Formula	Space group	System	Theory	Remark	Calculated band gap Eg [eV]	experimental value
Br1 Cl1 F4 Fr2 Os1	Fmm2	-	HSE06 hybrid DFT	-	2.03	-
Fe2 O5 Pd1	C2/c	-	HSE06 hybrid DFT	-	1.91	-
La2 Mo1 O6	I4̄2m	-	HSE06 hybrid DFT	-	4.98	band gap 3.65 eV (powder, absorption edge from reflection spectrum)
Cu2 Ge1 S4 Zn1	Ama2	-	HSE06 hybrid DFT	-	1.56	Cu2 Ge1 S4 Zn1 (orthorhombic, Pmn21): band gap 2.1 eV
Ac1 Ag1 O1 Te1	P4/nmm	-	CAM-B3LYP	-	4.68	-
Ge1 Hf1 Mg2 O6	R3	R3 site ordering, fraction of unlike pairs = 23%	M06	-	6.32	-
Al2 Te3	Cmc2₁	-	HSE06 hybrid DFT	-	2.38	Al2 Te3 (hexagonal, P63mc): band gap 2.3 eV
Cu2ZnSiS3Te	Cm	(010) surface, 11.3 Å film	HSE06 hybrid DFT	-	2.65	-
(110) Ca1 Cu1 Ga1 La1 surface	F4̄3m	thickness t = 5.1 Å	HSE12s	-	0.00	-
La1 O4 Sc2	Fd3̄m	-	HSE06 hybrid DFT	-	0.00	-
Co1 Fe1 O6 Sr2	I4/mmm	-	HSE06 hybrid DFT	-	0.00	-
Bi2 Na1 S6 U1	R3	-	HSE06 hybrid DFT	-	2.08	-
Au2 Cr1	Pnma	P = 12 GPa	r2SCAN meta-GGA	-	0.00	-
Ca2Fe2Si2C	C2/m	-	HSE06 hybrid DFT	-	0.00	-
Ba3 Ge4 Mn1 Sb2	Cmcm	-	r2SCAN meta-GGA	-	0.00	-
Mn1 S2 Se2 V2	C2/m	spiral order, spins rotating in 120° steps	DFT-LDA	-	0.00	-
Ge1 Te3 Tl1	P2₁/m	P = 2 GPa	LAK	-	0.00	-
Cd1 Li2 Se2 Sn1 Te2	C2	-	DFT (PBEsol)	-	0.95	-
Bi1 Na2 Tl1	Pmmn	-	HSE12s	doubtful	0.46	-
Ag1 O15 V6	P1̄	-	HSE06 hybrid DFT	-	0.00	-
Gd1 Mn2 Si2	I4/mmm	-0.8% (001) biaxial strain	PBEsol+DMFT	4f levels left out	0.00	-
NaMn6(P3O10)(P2O7)2	P21/m	-	HSE06 hybrid DFT	-	5.01	-
Cu2 Pt1 Te6	P3̄1m	-	r2SCAN+rVV10	-	0.00	-
Sc8Co4SnSb3	Cm	-	HSE06 hybrid DFT	-	0.00	-